DFT results

r²SCAN+U shifted to the HSE06 gap predicts that Mn2SiO5 [Pnnm] has an onset of direct absorption at 1 per μm of 2.94 eV, a calculated onset above band gap of 0.07 eV, an onset of direct absorption at 10 per μm of 3.09 eV, a direct absorption at 589 nm of 0.00 per μm and an efficiency of an ideal solar cell 0.5 μm thick by direct absorption of 5.2 %.
r2SCAN meta-GGA gives Ni4Pt4Cu [I4/mmm] a colour CIELAB (L*) of 85, a colour CIELAB (a*) of 1, a colour CIELAB (b*) of 5 and a colour CIELAB (C*) of 5.
r2SCAN meta-GGA gives Ba2Ga3PdSn4 [P-4m2] an interband ε2 (3 eV) of 15 and an interband ε2 (5 eV) of 6.2.
r2SCAN meta-GGA gives a (01-11)-oriented surface of Bi2Li3Nd [P-3m1] (top layer half a layer of Li, then Li and Bi) a surface energy of 0.49 J/m2.
r²SCAN+rVV10 gives a (100)-oriented surface of TlSe-type STl (top layer S, then 2 Tl) a calculated gap at face of 0.60 eV.
optB86b-vdW gives InKO6Te2 [Pnma] a formation energy of -1.47 eV/atom.
HSE06 hybrid DFT gives Ca3NiP2 [Pnma] a calculated band gap of 0.44 eV.
r2SCAN meta-GGA gives MoO3 [Pnma] a calculated least direct gap of 2.09 eV. When MoO3 (orthorhombic alpha-MoO3, Pnma) is measured, the smallest direct gap is 3.2 eV (nanostructure, diffuse reflectance spectroscopy).
HSE06 hybrid DFT predicts that AlCdSbSe [R3m] has a calculated least direct gap of 1.23 eV, a calculated band gap with spin-orbit coupling of 1.02 eV, a density of 4.86 g/cm³ and an energy above competing phases of -28 meV/atom.
r²SCAN+rVV10 gives IPbSeTl [R3m] a mean electron effective mass of 0.43 m_e.
r2SCAN meta-GGA predicts that ScHf3Co8 [R3m] has a volume of 13.1 Å³/atom.
HSE06 hybrid DFT predicts that C17H20N2 [P21] has a calculated least direct gap of 3.53 eV and a calculated band gap with spin-orbit coupling of 3.49 eV.
the study of a defect (r²SCAN, against HSE06's band edges) predicts that a Ga-on-Si substitution in Al5As9Be2Si2 [C2221] has a defect's formation energy in mid-gap, under the growth that favours it of -0.24 eV.
r²SCAN+rVV10 with HSE06 band edges predicts that a Se-on-P antisite in AgIn3P2Se2 [P-4m2] (growth conditions most conducive to defect formation) has a formation energy with Fermi level in mid gap of 0.03 eV.
HSE06 with spin–orbit coupling gives Al0.6875Ga0.3125As0.4375Sb0.5625/In0.5Ga0.5As0.3125Sb0.6875 on In0.75Al0.25As(001) an electron barrier from the first layer into the second of -0.620 eV, a hole barrier from the first layer into the second of -0.562 eV, a calculated first layer's gap of 1.44 eV and a calculated second layer's gap of 0.260 eV.
DFT (PBEsol) predicts that BFe6Si2 [P-62m] (remark: without LO-TO splitting) has a highest zone-center phonon frequency of 635 cm-1.
r2SCAN meta-GGA gives Hf3Li4PaS8 [R-3m] a states at the Fermi level of 0.29 per eV per atom.
r2SCAN meta-GGA predicts that Ba4Ca5Sr2 [Pbam] has a field gradient Vzz (Sr) of 0.97 ×10²¹ V/m², a field gradient's asymmetry (Sr) of 0.84, a quadrupole coupling size (Sr) of 7.19 MHz and a highest NQR line (Sr) of 1.13 MHz.
r2SCAN meta-GGA predicts that a (101)-oriented surface of Ba2F2Mn2OSe2 [I4/mmm] (top layer half a layer of Se, then Mn, from the bulk band edges) has a surface ionization energy of 4.72 eV.
r²SCAN+rVV10 gives a (100)-oriented surface of AlRh2S4 [C2/m] a work function of 5.98 eV.
DFT (PBEsol) gives Cd3MgS3Se [P3m1] (under an applied pressure of 1 GPa) a lowest optical phonon at the zone centre (negative if imaginary) of 30.16 cm⁻¹.
r²SCAN with spin–orbit coupling gives electrons in As2Mo2O12Sr [P21/c] a highest power factor over relaxation time (300 K) of 11 ×10¹⁰ W/(m K² s), a highest power factor over relaxation time (600 K) of 24 ×10¹⁰ W/(m K² s) and a highest power factor over relaxation time (900 K) of 31 ×10¹⁰ W/(m K² s).
BEEF-vdW predicts that Ca2PtAu [Amm2] has a volume of 25.1 Å³/atom.
AM05 predicts that HgIn2Te3Se [Cm] has a formation energy of -0.32 eV/atom.